Calculated properties

| compound | space group | system | experimental value | functional | remark | result |
|---|---|---|---|---|---|---|
| TiMn<sub>2</sub>O<sub>5</sub> | Cmc2<sub>1</sub> | - | - | r2SCAN+U | - | theoretical min. direct gap 0.57 eV |
| Co<sub>2</sub>Ba<sub>2</sub>O<sub>5</sub> | C2/c | transition: Néel | - | r2SCAN linear response | - | θ<sub>CW</sub> (linear response) -1031 K; width of the magnon spectrum calculated by linear response 147 meV; linear-response magnon speed 53.6 km s⁻¹ |
| B<sub>2</sub>PSb | R3m | (0001)-plane biaxial strain: +1% | - | DFT-PBEsol | - | frequency of the lowest Γ-point optical mode (negative values denote imaginary frequencies) 147.0 cm^-1 |
| AuMnCsSe<sub>2</sub> | Cmme | - | - | r2SCAN+rVV10 | - | density 6.44 g/cm^3; formation energy ΔE<sub>cp</sub> relative to the most competing phases -20 meV per atom; cohesive energy 3.64 eV per atom |
| Ga<sub>37</sub>Zn<sub>2</sub>Rh<sub>5</sub> | P422 | wavelength: 633, thickness: 10 | - | r2SCAN, from the optical spectrum | - | plasma frequency ω<sub>p</sub> of the free electrons 3.29 eV |
| AlN | - | at a pressure of 8 GPa | AlN (wurtzite, P63mc) at ambient pressure: band gap 6.2 eV (300 K, direct) | revTPSS | - | theoretical direct gap E<sub>g</sub>,dir 4.414 eV |
| B<sub>3</sub>P | R-3m | - | - | DFT-r2SCAN | - | formation energy from the elements -0.12 eV per atom |
| AlB2-type MgB2 | P6/mmm | -0.8% biaxial strain in the (11-20) plane | unstrained MgB2 (P6/mmm): electron–phonon coupling constant 0.89 (polycrystal, 87.7% dense, by McMillan's formula, McMillan formula with Tc = 39 K) | DFT-r2SCAN | - | frequency of the lowest Γ-point optical mode (negative values denote imaginary frequencies) 350.1 cm^-1; electron-phonon interaction constant lambda 0.662; electronic mean free path at T = 300 K 19.50 nm |
| In<sub>3</sub>P<sub>2</sub>As | I-4m2 | - | - | DFT-HSE06 | - | theoretical energy band gap 1.09 eV |
| ordered In<sub>0.5</sub>Ga<sub>0.5</sub>N | R3m | uniaxially strained by +3% along [0001] | - | GFN1-xTB (tight binding) | - | E<sub>strain</sub> 4.939 meV per atom; uniaxial stress (+ tensile, − compressive) 3.595 GPa |
| rock-salt SrSe | Fm-3m | (001)-plane biaxial strain: -3% | unstrained SrSe (NaCl type, Fm-3m): band gap 3.81 eV (single crystal, 2 K, indirect, X conduction band to Gamma valence band) | DFT (LDA) | - | theoretical energy band gap 1.83 eV |
| Be<sub>3</sub>Li<sub>2</sub>K<sub>2</sub>F<sub>10</sub> | P2/c | - | - | DFT-r2SCAN | - | high-frequency dielectric constant ε<sub>∞</sub> 1.82 |
| AuScGe | P6<sub>3</sub>mc | (0001)-plane biaxial strain: -1% | - | DFT-PBEsol | - | theoretical energy band gap 0.00 eV |
| Fe<sub>3</sub>O<sub>2</sub>Br<sub>5</sub> | C2 | - | - | r2SCAN+U+rVV10 | - | maximum magnetic moment on an individual atom 3.50 Bohr magnetons; μ<sub>0M</sub> 0.00 T; energy advantage of parallel spin alignment over the best alternative arrangement -275 meV per magnetic atom |
| tetragonal BaTiO3 | P4mm | +0.75% biaxial strain in the (100) plane | unstrained BaTiO3 (P4mm): volume 12.86 Å³/atom (diffraction) | rigid-ion Morse (force field) | doubtful | cell volume per atom 12.9 A^3/atom |
| NiYGeSi | Cmcm | - | - | DFT-r2SCAN | - | formation energy from the elements -0.84 eV per atom |
| Ni11Bi3As10 | R-3m | (0001) surface | - | RPBE | - | DFT-RPBE adsorption energy E<sub>ads</sub> of H 0.57 eV |
| ScOCl | Cmcm | - | ScOCl (Pmmn): formation enthalpy -957.3 kJ/mol (298 K) | r2SCAN+rVV10 | - | formation energy from the elements -3.32 eV per atom |
| GaAl2P2As | I-4m2 | - | - | BLYP+D3 | - | C<sub>13</sub> 51.27 GPa; C<sub>33</sub> 116.3 GPa; C<sub>44</sub> 61.67 GPa; polycrystalline Poisson's ratio ν (Hill average) 0.231; empirical-model Hv 7.171 GPa; longitudinal wave velocity of the polycrystalline aggregate 6.462 km s⁻¹ |
| ZrTeO<sub>4</sub> | P2<sub>1</sub>/c | - | - | r2SCAN+rVV10 | - | density 6.00 g/cm^3; formation energy ΔE<sub>cp</sub> relative to the most competing phases 41 meV per atom; cohesive energy 5.74 eV per atom |
| Pb<sub>3</sub>Se<sub>2</sub>Te | I4/mmm | - | - | PET-OMat-S (machine-learned potential) | - | cell volume per atom 32.0 A^3/atom |
| BaDy$_2$NiO$_5$ | Immm | - | volume 13.75 Å³/atom (diffraction) | DFT-PBE | - | cell volume per atom 13.9 A^3/atom |
| ZnSiN<sub>2</sub> | I-42d | temperature: 300, grain: 20 | - | Boltzmann equation in PET-MAD, on a structure that the potential relaxed and DFT didn't | - | proportion of lattice thermal conductivity due to interband phonon tunnelling at 300 K (Boltzmann transport, machine-learned interatomic potential) 0.0 %; relative weight of the four-phonon channel in the scattering of phonons that carry heat, from MLIP-based Boltzmann transport at 300 K 4 %; phonon MFP at 50% of cumulative κ<sub>L</sub> at 300 K from the Boltzmann transport equation with an MLIP 442.9 nm; average lattice thermal conductivity at 300 K for a grain size of 20 nm (BTE, machine-learning potential) 6.11 W/m·K |
| CsCl-type LaTl | Pm-3m | - | - | DFT-r2SCAN | - | formation energy from the elements -0.54 eV per atom |
| Th<sub>2</sub>BaO<sub>2</sub>N<sub>2</sub> | R-3m | - | - | r2SCAN+rVV10 | - | magnetization M 0.00 Bohr magnetons per atom |
| ReWO<sub>6</sub> | Fm-3m | - | - | DFT-r2SCAN | - | density 7.22 g/cm^3; formation energy ΔE<sub>cp</sub> relative to the most competing phases 23 meV per atom; cohesive energy 6.09 eV per atom; D(E<sub>F</sub>) 0.16 per eV per atom |
| T-TaYO<sub>4</sub> | - | - | TaYO4 (phase not stated): density 7.5 g/cm³ (Nb-activated phosphor) | DFT-PBE | - | density 7.30 g/cm^3; formation energy ΔE<sub>cp</sub> relative to the most competing phases 13 meV per atom; cohesive energy 7.38 eV per atom |
| BiTeBr | P3m1 | start: r²SCAN | band gap 0.54 eV | GW (G0W0@r2SCAN) | - | theoretical energy band gap 1.93 eV |
| InRu<sub>2</sub>W | Fm-3m | - | - | PET-MAD-S 1.6 (machine-learned potential) | - | frequency of the lowest Γ-point optical mode (negative values denote imaginary frequencies) 117.7 cm^-1 |
| WTi<sub>2</sub>MgPb<sub>4</sub>O<sub>12</sub> | I4/mmm | - | - | DFT-r2SCAN | - | theoretical energy band gap 2.21 eV |
| AuLaGe | P6<sub>3</sub>mc | - | volume 23.45 Å³/atom (diffraction) | DFT-r2SCAN | - | cell volume per atom 23.9 A^3/atom |
| wurtzite LiCl | - | - | LiCl (cubic, Fm-3m): formation enthalpy -408.4 kJ/mol (298 K) | r2SCAN+rVV10 | - | formation energy from the elements -2.11 eV per atom |